{"formula": "Al2ZnO4 spinel", "sg": "Fd-3m, #227", "xc": "optB86b-vdW", "volume per atom [Å³/atom]": 9.6, "expt.": "volume = 9.44 Å³/atom (diffraction)"}
{"formula": "Au2La3Ge4", "sg": "C2/m, #12", "xc": "DFT (r2SCAN)", "first-neighbor distance r(Ge–Ge) [Å]": 2.51, "closest Au–Ge contact distance [Å]": 2.53, "closest La–Ge contact distance [Å]": 3.20}
{"formula": "Sr2CoMoO6", "sg": "P21/c", "xc": "r²SCAN+U", "stiffness matrix element C44 [GPa]": 76.8, "stiffness matrix element C55 [GPa]": 78.4, "stiffness matrix element C66 [GPa]": 47.4, "stiffness matrix element C15 [GPa]": 1.8, "stiffness matrix element C25 [GPa]": -0.6, "stiffness matrix element C35 [GPa]": 0.0}
{"formula": "ZnLa2Sb4", "sg": "P-4m2, #115", "xc": "r²SCAN+rVV10", "La 5d PDOS per atom integrated over occupied states": 2.2, "La 4f PDOS per atom integrated over occupied states": 0.2, "centre of gravity of the occupied La 4f states with respect to the Fermi energy [eV]": -1.34, "Zn 3d PDOS per atom integrated over occupied states": 9.9, "centre of gravity of the occupied Zn 3d states with respect to the Fermi energy [eV]": -7.58, "Sb 5s PDOS per atom integrated over occupied states": 1.6}
{"formula": "BaPdI4O12", "sg": "P1, #1", "xc": "vdW-DF-cx", "calculated VBM–CBM gap [eV]": 1.90, "expt.": "band gap = 1.97 eV (UV-vis diffuse reflectance)"}
{"formula": "tetragonal TiCaO3 perovskite", "case": "+0.75% [100]/[001] shear strain", "xc": "HSE06+BSE", "binding energy E_bind of the lowest momentum-direct exciton [eV]": 0.488, "n at 589 nm including e–h interaction": 2.473, "expt.": "unstrained TiCaO3 (perovskite, orthorhombic, Pnma): refractive index = 2.4 (at 589 nm, mean index)"}
{"formula": "AlPSe", "sg": "C2/m, #12", "xc": "r²SCAN+rVV10", "repeat distance per layer in the bulk [Å]": 5.72, "shortest distance between atoms in adjacent layers [Å]": 3.81}
{"formula": "Sn3Rb2Te5", "sg": "C2/m, #12", "xc": "HISS", "calculated VBM–CBM gap [eV]": 0.52}
{"formula": "C12H6KN4O2S(010) surface", "sg": "P2_1/m, #11", "case": "terminated by O over KC12N4H6S, from the bulk band edges", "xc": "hybrid DFT (HSE06)", "E_vac − E_VBM [eV]": 5.18}
{"formula": "Zn5S4Te", "sg": "P3m1, #156", "case": "[1-100] axis strained uniaxially by -3%", "xc": "DFT (r2SCAN)", "strain-induced change in total energy [meV atom⁻¹]": 5.402, "uniaxial stress (tension positive) [GPa]": -2.674}
{"formula": "CuNi2Ba2", "sg": "Immm, #71", "xc": "DFT (r2SCAN)", "electric field gradient Vzz at Ba [×10²¹ V/m²]": 5.60, "EFG asymmetry (Ba)": 0.59, "Ba quadrupolar coupling constant CQ (absolute value) [MHz]": 32.0, "highest NQR transition frequency for Ba [MHz]": 16.9, "electric field gradient Vzz at Ni [×10²¹ V/m²]": -3.58, "EFG asymmetry (Ni)": 0.99}
{"formula": "WMoSi4", "sg": "P4/mmm", "xc": "DFT (r2SCAN)", "net magnetic moment μ [μB per atom]": 0.00}
{"formula": "IrBr3", "sg": "P-31m, #162", "xc": "r²SCAN+rVV10 shifted to the HSE06 gap", "threshold energy for direct absorption of 1 per micrometer [eV]": 3.00, "calculated onset–gap separation (E_onset − E_gap) [eV]": 0.24, "threshold energy for direct absorption of 10 per micrometer [eV]": 3.19, "direct absorption coefficient at 589 nm [per μm]": 0.00, "ideal solar cell efficiency for a 0.5 μm thick absorber with direct absorption only [%]": 4.3}
{"formula": "Cu2ZrTeS2", "sg": "C2/m", "xc": "r²SCAN + SOC", "remark": "The undoped crystal's own electrons and holes change the coefficient by 10 μV/K or more up to 10¹⁹ per cm³ at 600 K and up to 10¹⁹ at 900 K, and the second set's often at heavier doping and lower temperature too. Those values hang on the gap, and on giving electrons and holes the same relaxation time. r2SCAN usually makes a gap too narrow. HSE06 gives these bands a gap of 0.65 eV", "intrinsic conductivity per relaxation time σ/τ at 300 K along the least conductive axis [×10¹⁸ per Ω m s]": 0.0036, "intrinsic conductivity per relaxation time σ/τ at 600 K along the least conductive axis [×10¹⁸ per Ω m s]": 0.10, "intrinsic conductivity per relaxation time σ/τ at 900 K along the least conductive axis [×10¹⁸ per Ω m s]": 0.34}
{"formula": "CoCs3Cl5", "sg": "I4/mcm, #140", "xc": "r²SCAN+U+rVV10", "electric field gradient Vzz at Co [×10²¹ V/m²]": -0.50, "EFG asymmetry (Co)": 0.00, "Co quadrupolar coupling constant CQ (absolute value) [MHz]": 5.03, "highest NQR transition frequency for Co [MHz]": 1.08}
{"formula": "Sn2AuAgLa2", "sg": "P3m1, #156", "xc": "DFT (r2SCAN)", "bulk modulus B0 [GPa]": 70}
{"formula": "FeS", "sg": "P63/mmc", "xc": "MVS", "density of states within about 0.2 eV of the Fermi energy [states/eV per atom]": 1.070, "mean Fermi speed [10⁵ m/s]": 2.437}
{"formula": "Zn15Ag2Ba2", "sg": "R-3m, #166", "xc": "DFT (r2SCAN)", "real permittivity ε′ at 633 nm": -14, "imaginary part of the relative permittivity at 633 nm": 26}
{"formula": "Sn2In2Se5", "sg": "C2/m, #12", "xc": "hybrid DFT (HSE06)", "calculated minimum direct band gap [eV]": 0.33, "calculated fundamental gap including spin–orbit effects [eV]": 0.30, "calculated minimum direct band gap with spin-orbit coupling [eV]": 0.30}
{"formula": "PuErK2Te4", "sg": "P2/m, #10", "xc": "r²SCAN+rVV10", "volume per atom [Å³/atom]": 35.4}
{"formula": "Ag5AsO4Se", "sg": "P4/nmm, #129", "xc": "DFT (r2SCAN)", "mean Bader basin volume V_Bader of Ag [Å³]": 19.4, "mean Bader basin volume V_Bader of As [Å³]": 7.4, "mean Bader basin volume V_Bader of O [Å³]": 13.0, "mean Bader basin volume V_Bader of Se [Å³]": 23.3}
{"formula": "CuNiCa2", "sg": "Amm2, #38", "xc": "DFT (r2SCAN)", "DOS at EF [per eV per atom]": 0.41}
{"formula": "Zn2Ag2TeO6", "sg": "C2/m, #12", "xc": "DFT (r2SCAN)", "electron effective mass along an axis tilted 16 degrees from [101] [mₑ]": 0.40, "effective mass of electrons along the crystallographic b axis [mₑ]": 0.46, "electron mass 21° off the a-axis [mₑ]": 0.54}
{"formula": "Bi5Ca8S", "sg": "I-4, #82", "case": "neutral v_Bi defect (site 1 of 2), supercell size: 28 atoms", "xc": "WC", "remark": "doubtful: the average over energy may be far from the value at the Fermi level itself, and can even change the other way", "density of states within about 0.4 eV of the Fermi energy [states/eV per atom]": 0.128}
{"formula": "InCuBa3", "sg": "C2/m, #12", "xc": "DFT (r2SCAN)", "DOS at EF [per eV per atom]": 0.71}
{"formula": "In2AuNa(010) surface", "sg": "Cmcm, #63", "case": "terminated by Na over 2 In", "xc": "DFT (r2SCAN)", "direction-averaged surface stress (tensile positive) [N/m]": 0.0}
{"formula": "Nb3YC3", "sg": "Cm, #8", "xc": "DFT-PBEsol", "ΔHf [eV per atom]": -0.60}
{"formula": "IrFe7Nb8Sb8", "sg": "F-43m, #216", "xc": "DFT (r2SCAN)", "shear modulus [GPa]": 84, "elastic modulus (E) [GPa]": 219}
{"formula": "Sc5Cl8", "sg": "C2/m", "xc": "r²SCAN+rVV10", "net magnetic moment μ [μB per atom]": 0.00}
{"formula": "NbTa4Ti3Gd4Ca3NaO28", "sg": "P1, #1", "xc": "DFT (r2SCAN)", "shear modulus [GPa]": 63, "elastic modulus (E) [GPa]": 161}
{"formula": "Ni3Mg9Ca", "sg": "C2/m, #12", "xc": "DFT (r2SCAN)", "electric field gradient Vzz at Ca [×10²¹ V/m²]": 0.85, "EFG asymmetry (Ca)": 0.44, "Ca quadrupolar coupling constant CQ (absolute value) [MHz]": 0.837, "highest NQR transition frequency for Ca [MHz]": 0.176}
{"formula": "Pd4CaSi2", "sg": "P4_2/mnm, #136", "xc": "DFT (r2SCAN)", "electric field gradient Vzz at Ca [×10²¹ V/m²]": 1.73, "EFG asymmetry (Ca)": 0.75, "Ca quadrupolar coupling constant CQ (absolute value) [MHz]": 1.71, "highest NQR transition frequency for Ca [MHz]": 0.344, "electric field gradient Vzz at Pd [×10²¹ V/m²]": -5.48, "EFG asymmetry (Pd)": 0.07}